Computed values

compound & space group & system & method & remark & result & experiment \\
\hline
Ti$_{4}$Cr$_{2}$Ba$_{2}$O$_{13}$ & C2/m & - & r2SCAN+U & - & hull distance 1 meV/atom; density 4.89 g/cm³ & - \\
ordered Ta$_{0.5}$Nb$_{0.5}$CrC & P3m1 & - & PET-OMat-S (machine-learned potential) & - & Voigt–Reuss–Hill shear modulus 98.90 GPa; Hill-averaged Young's modulus 258.9 GPa; stiffness matrix element C11 410.2 GPa; stiffness matrix element C12 130.5 GPa; stiffness matrix element C13 139.6 GPa; stiffness matrix element C33 394.0 GPa & - \\
C20H18 & C2 & at 4.5 GPa & rVV10 & - & average volume per atom 7.2 Å³ per atom & C20H18 (C2) at ambient pressure: volume 9.16 Å³/atom (130 K, diffraction) \\
half-Heusler RhZrSb & - & selenium on the antimony site, optimal growth conditions for forming the defect & r2SCAN with HSE06 band edges & further charges may be stable & defect formation energy E^f for a mid-gap Fermi level 0.95 eV & - \\